At the r2SCAN level, Au2AlBi (space group R-3m) shows an energy above hull of 107 meV/atom, a cohesive energy of 3.32 eV/atom, a states at Fermi level of 0.36 per eV per atom, an unenhanced Sommerfeld coefficient of 3.36 mJ/(mol K²), a density of 12.21 g/cm³ and a formation energy with spin-orbit coupling of -0.131 eV/atom.

At the r2SCAN level, Sr3GaTi2O9 (space group P-3m1) shows an energy above hull of 42 meV/atom, a cohesive energy of 5.92 eV/atom, a states at Fermi level of 0.29 per eV per atom, an unenhanced Sommerfeld coefficient of 10.2 mJ/(mol K²) and a density of 5.31 g/cm³.

According to r2SCAN, Zn7Al6 (space group R-3m) has an energy above hull of 88 meV/atom, a cohesive energy of 2.36 eV/atom, a states at Fermi level of 0.32 per eV per atom, an unenhanced Sommerfeld coefficient of 9.8 mJ/(mol K²) and a density of 5.14 g/cm³.

According to r2SCAN, Co5Rh (space group Cmmm) has an energy above hull of 17 meV/atom, a cohesive energy of 4.84 eV/atom, a states at Fermi level of 0.76 per eV per atom, an unenhanced Sommerfeld coefficient of 10.68 mJ/(mol K²) and a density of 9.56 g/cm³.

According to r2SCAN, Zr4AlC2Bi (space group P-6m2) has an energy above hull of 45 meV/atom, a cohesive energy of 6.22 eV/atom, a states at Fermi level of 0.27 per eV per atom, an unenhanced Sommerfeld coefficient of 5.12 mJ/(mol K²), a density of 7.18 g/cm³ and a formation energy with spin-orbit coupling of -0.732 eV/atom.

At the r2SCAN level, Nb2CoPt5 (space group Amm2) shows an energy above hull of 33 meV/atom, a cohesive energy of 6.37 eV/atom, a states at Fermi level of 0.38 per eV per atom, an unenhanced Sommerfeld coefficient of 7.28 mJ/(mol K²), a density of 16.63 g/cm³ and a formation energy with spin-orbit coupling of -0.602 eV/atom.

At the r²SCAN+rVV10 level, titanium diselenide (TiSe2) (space group R-3m) shows an energy above hull of 11 meV/atom, a cohesive energy of 4.73 eV/atom, a states at Fermi level of 0.18 per eV per atom, an unenhanced Sommerfeld coefficient of 1.29 mJ/(mol K²) and a density of 5.01 g/cm³. When TiSe2 (P-3m1) is measured, the cohesive energy is 4.49 eV per atom (heats of formation). When TiSe2 (hexagonal, P-3m1) is measured, the density is 5.26 g/cm³.

At the r2SCAN level, Sc2MoB6 (space group P6/mmm) shows an energy above hull of 46 meV/atom, a cohesive energy of 6.49 eV/atom, a states at Fermi level of 0.13 per eV per atom, an unenhanced Sommerfeld coefficient of 2.70 mJ/(mol K²) and a density of 4.96 g/cm³.

At the r2SCAN level, SrAu4In2Al (space group R-3m) shows an energy above hull of 97 meV/atom, a cohesive energy of 3.44 eV/atom, a states at Fermi level of 0.30 per eV per atom, an unenhanced Sommerfeld coefficient of 5.60 mJ/(mol K²), a density of 10.66 g/cm³ and a formation energy with spin-orbit coupling of -0.464 eV/atom.

At the r2SCAN level, Sr5InGe2 (space group I4/mcm) shows an energy above hull of 18 meV/atom, a cohesive energy of 3.00 eV/atom, a states at Fermi level of 0.29 per eV per atom, an unenhanced Sommerfeld coefficient of 5.52 mJ/(mol K²) and a density of 4.10 g/cm³.

According to r2SCAN, Ti2Co2Sn (space group R-3m) has an energy above hull of 91 meV/atom, a cohesive energy of 4.72 eV/atom, a states at Fermi level of 0.61 per eV per atom, an unenhanced Sommerfeld coefficient of 7.20 mJ/(mol K²), a density of 7.60 g/cm³ and a formation energy with spin-orbit coupling of -0.304 eV/atom.

At the r2SCAN level, Sn4As3S (space group Amm2) shows an energy above hull of 64 meV/atom, a cohesive energy of 3.19 eV/atom, a states at Fermi level of 0.37 per eV per atom, an unenhanced Sommerfeld coefficient of 6.88 mJ/(mol K²), a density of 6.31 g/cm³ and a formation energy with spin-orbit coupling of -0.110 eV/atom.

According to r2SCAN, CaAg2In2 (space group P4/nmm) has an energy above hull of 79 meV/atom, a cohesive energy of 2.80 eV/atom, a states at Fermi level of 0.44 per eV per atom, an unenhanced Sommerfeld coefficient of 5.20 mJ/(mol K²) and a density of 6.70 g/cm³.

At the r2SCAN level, Ce2NiIr (space group P21/m) shows an energy above hull of 46 meV/atom, a cohesive energy of 5.51 eV/atom, a states at Fermi level of 1.60 per eV per atom, an unenhanced Sommerfeld coefficient of 15.08 mJ/(mol K²), a density of 10.41 g/cm³ and a formation energy with spin-orbit coupling of -0.578 eV/atom.

At the r2SCAN level, NiAuBi3 (space group C2/m) shows an energy above hull of 30 meV/atom, a cohesive energy of 2.96 eV/atom, a states at Fermi level of 0.39 per eV per atom, an unenhanced Sommerfeld coefficient of 4.55 mJ/(mol K²), a density of 11.99 g/cm³ and a formation energy with spin-orbit coupling of 0.083 eV/atom.

According to r2SCAN, TiCuSn (space group P63mc) has an energy above hull of 8 meV/atom, a cohesive energy of 4.18 eV/atom, a states at Fermi level of 0.39 per eV per atom, an unenhanced Sommerfeld coefficient of 2.76 mJ/(mol K²), a density of 7.59 g/cm³ and a formation energy with spin-orbit coupling of -0.236 eV/atom.

At the r2SCAN level, MnNi4Pt4 (space group I4/mmm) shows an energy above hull of 34 meV/atom, a cohesive energy of 5.19 eV/atom, a states at Fermi level of 0.73 per eV per atom, an unenhanced Sommerfeld coefficient of 15.39 mJ/(mol K²), a density of 15.01 g/cm³ and a formation energy with spin-orbit coupling of -0.229 eV/atom.

At the r2SCAN level, β-tin (Sn) shows an energy above hull of 126 meV/atom, a cohesive energy of 3.13 eV/atom, a states at Fermi level of 0.44 per eV per atom, an unenhanced Sommerfeld coefficient of 1.03 mJ/(mol K²), a density of 7.15 g/cm³ and a formation energy with spin-orbit coupling of 0.128 eV/atom. In experiments on it, the cohesive energy is 302.1 kJ/mol (enthalpy of atomization at 298 K), the Sommerfeld coefficient is 1.78 mJ/(mol K²) (from the heat capacity) and the density is 7.29 g/cm³ (β (white, body-centred tetragonal)). In experiments on Sn (gray, Fd-3m), the formation enthalpy is -2.1 kJ/mol (298 K, relative to white Sn).

According to r2SCAN, PrIr2B2 (space group Fddd) (remark: 4f levels left out) has an energy above hull of 0.0 meV/atom, a states at Fermi level of 0.40 per eV per atom, an unenhanced Sommerfeld coefficient of 4.70 mJ/(mol K²), a density of 11.99 g/cm³ and a formation energy with spin-orbit coupling of -0.808 eV/atom.

At the r2SCAN level, V6MoMn5 (space group Immm) shows an energy above hull of 15 meV/atom, a cohesive energy of 4.34 eV/atom, a states at Fermi level of 0.48 per eV per atom, an unenhanced Sommerfeld coefficient of 13.6 mJ/(mol K²) and a density of 7.00 g/cm³.

According to r2SCAN, PdAu2Ga2 (space group C2/m) has an energy above hull of 103 meV/atom, a cohesive energy of 3.58 eV/atom, a states at Fermi level of 0.23 per eV per atom, an unenhanced Sommerfeld coefficient of 2.75 mJ/(mol K²), a density of 13.09 g/cm³ and a formation energy with spin-orbit coupling of -0.260 eV/atom.

According to r2SCAN, Ta2Fe6B (space group I4/mmm) has an energy above hull of 304 meV/atom, a cohesive energy of 5.49 eV/atom, a states at Fermi level of 0.72 per eV per atom, an unenhanced Sommerfeld coefficient of 15.21 mJ/(mol K²), a density of 10.98 g/cm³ and a formation energy with spin-orbit coupling of 0.073 eV/atom.

At the r2SCAN level, Pu2Ir3Al (space group R-3m) shows an energy above hull of 0.0 meV/atom, a cohesive energy of 6.10 eV/atom, a states at Fermi level of 0.92 per eV per atom, an unenhanced Sommerfeld coefficient of 13.08 mJ/(mol K²), a density of 16.97 g/cm³ and a formation energy with spin-orbit coupling of -0.888 eV/atom.

According to r²SCAN+rVV10, Y8CAs3Se3 (space group R-3m) has an energy above hull of 67 meV/atom, a cohesive energy of 5.63 eV/atom, a states at Fermi level of 0.48 per eV per atom, an unenhanced Sommerfeld coefficient of 17.1 mJ/(mol K²) and a density of 5.32 g/cm³.

At the r2SCAN level, anyuiite (AuPb2) shows an energy above hull of 0.0 meV/atom, a cohesive energy of 3.10 eV/atom, a states at Fermi level of 0.34 per eV per atom, an unenhanced Sommerfeld coefficient of 2.40 mJ/(mol K²), a density of 12.9 g/cm³ and a formation energy with spin-orbit coupling of -0.041 eV/atom. In experiments on AuPb2 (I4/mcm), the formation enthalpy is -9.601 kJ/mol (298 K, drop solution calorimetry in liquid lead).

At the r2SCAN level, La2Ru2CP2 (space group C2/m) shows an energy above hull of 19 meV/atom, a cohesive energy of 6.00 eV/atom, a states at Fermi level of 0.53 per eV per atom, an unenhanced Sommerfeld coefficient of 8.82 mJ/(mol K²) and a density of 7.14 g/cm³.

At the r2SCAN level, Zr2Pt2Al (space group P4/mbm) shows an energy above hull of 125 meV/atom, a cohesive energy of 6.31 eV/atom, a states at Fermi level of 0.54 per eV per atom, an unenhanced Sommerfeld coefficient of 6.30 mJ/(mol K²), a density of 10.61 g/cm³ and a formation energy with spin-orbit coupling of -1.034 eV/atom.

At the r²SCAN+rVV10 level, La4GaBiO (space group Cmcm) shows an energy above hull of 71 meV/atom, a cohesive energy of 5.06 eV/atom, a states at Fermi level of 0.65 per eV per atom, an unenhanced Sommerfeld coefficient of 10.78 mJ/(mol K²), a density of 7.00 g/cm³ and a formation energy with spin-orbit coupling of -1.430 eV/atom.

At the r2SCAN level, Na2In2RhO6 (space group C2/m) shows an energy above hull of 65 meV/atom, a cohesive energy of 4.24 eV/atom, a states at Fermi level of 0.09 per eV per atom, an unenhanced Sommerfeld coefficient of 2.4 mJ/(mol K²) and a density of 5.51 g/cm³.

At the r2SCAN level, Hf3NbV8 (space group R3m) shows an energy above hull of 37 meV/atom, a cohesive energy of 5.22 eV/atom, a states at Fermi level of 1.60 per eV per atom, an unenhanced Sommerfeld coefficient of 45.4 mJ/(mol K²), a density of 8.85 g/cm³ and a formation energy with spin-orbit coupling of 0.015 eV/atom.

According to r2SCAN, La3Y5S8 (space group R-3m) has an energy above hull of 12 meV/atom, a cohesive energy of 5.82 eV/atom, a states at Fermi level of 0.48 per eV per atom, an unenhanced Sommerfeld coefficient of 17.9 mJ/(mol K²) and a density of 5.11 g/cm³.

According to r2SCAN, Sc2AuSe (space group Cmcm) has an energy above hull of 4 meV/atom, a cohesive energy of 4.85 eV/atom, a states at Fermi level of 0.46 per eV per atom, an unenhanced Sommerfeld coefficient of 4.36 mJ/(mol K²), a density of 7.42 g/cm³ and a formation energy with spin-orbit coupling of -1.368 eV/atom.